Simulation summary

formula & symmetry & system & method & remark & result & experimental value \\
\hline
Ni$_5$PdTe$_{12}$ & C2/m & - & r²SCAN+rVV10 & - & mean atomic volume 24 Å³ per atom & - \\
PuCoGa & P-62m & - & r2SCAN & - & Fermi-level density of states g(E$_F$) in the presence of SOC 1.02 per eV per atom & - \\
AgAlZr$_2$ & I4/mmm & cell parameters taken from Zr$_2$ZnAl & rev-vdW-DF2 & - & calculated bandgap energy 0.0 eV & - \\
Cd$_2$Mg$_2$S$_3$Se & C2 & - & PBEsol & - & conduction-band effective mass 0.18 m_0 & - \\
Bi4Nb2O11 & P-1 & electrons & r²SCAN + spin-orbit coupling & - & max. power factor/τ (T = 300 K) 8.4 ×10¹⁰ W/(m K² s); max. power factor/τ (T = 600 K) 12 ×10¹⁰ W/(m K² s); max. power factor/τ (T = 900 K) 12 ×10¹⁰ W/(m K² s) & - \\
ordered Hf$_{0.125}$Ti$_{0.875}$N & Fm$\bar{3}$m & - & PBEsol + spin-orbit coupling & - & superconducting Tc (mu* = 0.10) 13 K; superconducting Tc (mu* = 0.16) 7.0 K & - \\
ClIrLa & P4/nmm & - & r²SCAN+rVV10 & - & mean atomic volume 23 Å³ per atom & - \\
Co$_3$O$_6$Y & C2/m & at a temperature of 600 K & r²SCAN+U & - & cutoff frequency for 50% of the phonon heat transport 179 cm⁻¹; cutoff frequency for 90% of the phonon heat transport 349 cm⁻¹ & - \\
LuO$_6$Pu$_2$ & Immm & - & r2SCAN & - & size of the spin moment per plutonium atom with spin-orbit interaction included 3.14 μB; total spin moment M$_{spin}$ with spin–orbit coupling (SOC) 6.70 μB per formula unit & - \\
Au(001)/Y$_2$O$_3$(110) (bixbyite structure) stack & - & - & r²SCAN+rVV10 & - & interface distance d$_{int}$ 2.33 Å & - \\
Co$_5$Fe$_3$Ge$_3$Ni & P3m1 & - & r2SCAN & - & site magnetic moment (max.) 3.14 μB; net magnetization 1.46 T; magnitude of the spin polarization at the Fermi level 44 %; energy of the lowest non-ferromagnetic order relative to the ferromagnetic state 4 meV per magnetic atom & - \\
TiNiRhPt & Pmmm & - & r2SCAN & - & net magnetization 0.15 T; spin polarization at E$_F$ -58 % & - \\
CsCl-type strontia & - & - & r2SCAN & - & wavenumber of the highest-lying longitudinal polar phonon 461 cm⁻¹ & SrO (rocksalt, Fm-3m): zone-centre LO phonon 480 cm⁻¹ \\
CeK$_2$MgS$_4$ & P2/m & - & r²SCAN+rVV10 & - & occupied S 3p band center relative to the valence band maximum -1.23 eV & - \\
CoO$_9$P$_3$ & P$\bar{1}$ & - & r²SCAN+U & - & spacing between the uppermost valence band and the next one of like spin 0.00 eV & - \\
film of tetragonal InBi(001) on cubic Co$_2$MnSi(111) & - & - & r²SCAN+rVV10 & - & ideal work of separation 1.54 J m-2; shortest film–substrate distance 2.66 Å; work function of InBi minus that of Co$_2$MnSi 0.205 eV & - \\
P$_2$SiZr$_6$ & P$\bar{6}$2m & - & LDA & doubtful: it includes the strain energy of another functional's geometry & ΔE$_f$ -1.0 eV atom⁻¹ & - \\
FeIr$_6$V & P4/mmm & - & r²SCAN + spin-orbit coupling & - & local orbital moment on Fe for spin quantisation along the c axis 0.080 μB; m$_L$(Fe) with spins along the a direction 0.078 μB & - \\
half-Heusler titanium nickel tin & - & based on the r2SCAN crystal structure & RPA & - & B$_0$ 118 GPa & bulk modulus 124.9 GPa \\
GeO$_{14}$Ti$_3$Y$_4$ & R$\bar{3}$m & promethium on the yttrium site, 3a position (0, 0, 0), optimal growth conditions for forming this defect & r²SCAN with HSE06 band edges & - & energy of formation for net charge 0 with the electron chemical potential at the VBM -0.02 eV & - \\
C$_{18}$H$_{18}$N$_2$O & P2$_1$ & - & r²SCAN+rVV10 & - & mean atomic volume 9 Å³ per atom & - \\
Li4NpO5 & I4/m & - & HSE06 & - & calculated bandgap energy 4.0 eV & - \\
Pd6P & P21/c & - & r2SCAN & - & mean Bader charge on palladium atoms -0.06 e; mean Bader charge on phosphorus atoms 0.35 e & - \\
AlAsBiIn & Pmmn & - & PBEsol & - & B$_0$ 62 GPa & - \\
ordered Cs$_{0.5}$K$_{0.5}$Cl$_3$ & P2/m & - & r²SCAN+rVV10 & - & number of electrons in occupied 5p states per Cs atom 6.0; occupied Cs 5p band center relative to the valence band maximum -6.06 eV; number of electrons in occupied 3p states per K atom 6.0; occupied K 3p band center relative to the valence band maximum -11.80 eV; number of electrons in occupied 3p states per Cl atom 5.3; occupied Cl 3p band center relative to the valence band maximum -1.64 eV & - \\
CeGa & Cmcm & +2% biaxial strain in the (001) plane & rMS-RPBEl & - & net magnetic moment μ 0.6 Bohr magnetons per atom & - \\
AlHf$_3$ & Pm$\bar{3}$n & cell parameters taken from Nb$_3$Al & PET-OMat-S (machine-learned potential) & - & G$_H$ 80.31 GPa; E$_{VRH}$ 210.7 GPa; c$_{11}$ 368.7 GPa; c$_{12}$ 95.96 GPa; c$_{44}$ 55.51 GPa; Poisson's ratio (Hill) 0.312 & - \\
Be2ZnCdSe4 & I-4 & - & RS-DDH & - & calculated bandgap energy 3.3 eV & - \\
As$_4$Bi$_4$O$_{11}$S & Pc & - & DD-RSH-CAM with spin-orbit coupling & - & calculated energy by which the lowest direct gap exceeds the band gap with the DD-RSH-CAM functional 0.18 eV & - \\
MgO & P42/mnm & - & r²SCAN shifted to the HSE06 gap & - & direct optical absorption onset E$_{onset}$ at 1 μm⁻¹ 5.17 eV; calculated absorption threshold measured from the band-gap energy 0.05 eV; direct optical absorption onset E$_{onset}$ at 10 μm⁻¹ 5.70 eV; α at 589 nm (direct transitions only) 0.00 per μm; ideal solar cell efficiency for a 0.5 μm thick absorber with direct absorption only 0.0 % & - \\
C15 Ir$_2$Y & - & - & BLYP & - & unit-cell edge length a 7.692 Å & a = 7.526 Å (MgCu2 type (C15)) \\
Li3NbO4 & P2/c & C on O's site, site 4g at 0.27 0.39 0.5 & r²SCAN with HSE06 band edges & further charges may be stable & ZPL position for hole capture by a center of charge -2 2.97 eV; Franck–Condon relaxation energy on hole trapping by the -2 charge state 1.06 eV; mean phonon energy of the q → q + 1 hole-capture transition with q = -2 68 meV; lower bound on the HR factor for hole capture at charge -2 15.6; luminescence band maximum for radiative capture of a hole by the defect with charge -2 1.91 eV & - \\